| Crystal | Symmetry | Case | Theory | Result | experiment |
|---|---|---|---|---|---|
| tetragonal scheelite bismuth vanadate | - | - | GW (G0W0 from r2SCAN) | calculated smallest direct gap 3.528 eV | - |
| InAl6P6As | R3m | - | LDA | calculated smallest direct gap 1.905 eV | - |
| C10H4O2Se4 | P-1 | - | DD-r2SCANH | calculated smallest direct gap 2.479 eV | - |
| In3GaP2Bi2 | Amm2 | - | CAM-B3LYP | calculated smallest direct gap 0.944 eV | - |
| Sc2In2As3F3 | C2 | - | evGW0@r2SCAN | calculated smallest direct gap 1.053 eV; median energy of the optical transitions 3.644 eV | - |
| BaCaZnSb2 | Cmc21 | - | r2SCAN | calculated smallest direct gap 0.614 eV | - |
| SnPtS4 | P-4m2 | uniaxial strain ε = +1% along [001] | r2SCANh | calculated smallest direct gap 2.436 eV | - |
| Rb2CaMgSb2 | P-4m2 | +1% uniaxial deformation along [001], cell otherwise fixed | evGW0@r2SCAN | calculated smallest direct gap 2.224 eV | - |
| LaSeCl | Pmmn | same cell size and shape as YSeCl | HSE06+D3 | calculated smallest direct gap 2.772 eV | - |
| SnGa4S7 | Pc | - | PBEsol | calculated smallest direct gap 2.510 eV | band gap 3.1 eV |
| Cd3Zn3S5Se | P3m1 | - | PBE0 | calculated smallest direct gap 2.967 eV | - |
| C4H8N2O2Te | P-1 | - | HISS+SOC | calculated smallest direct gap 3.333 eV | - |
| Mg5ZnTe6 | P-31m | uniaxial strain ε = -2% along [0001] | HSE06 | calculated smallest direct gap 0.378 eV; energy relative to the unstrained cell 2.810 meV/atom; uniaxial stress, positive in tension -1.744 GPa | - |
| CdPb2S3 | Immm | under biaxial strain of +0.8% in the (001) plane | evGW0@r2SCAN | calculated smallest direct gap 1.817 eV | - |
| silver gallium sulfide (AgGaS2) | P3m1 | uniaxial strain ε = +3% along [11-20] | QSGW | calculated smallest direct gap 2.289 eV | unstrained AgGaS2 (chalcopyrite, I-42d): band gap 2.7 eV (298 K) |
| LiPbN | P63mc | - | HSE06 | calculated smallest direct gap 1.790 eV | - |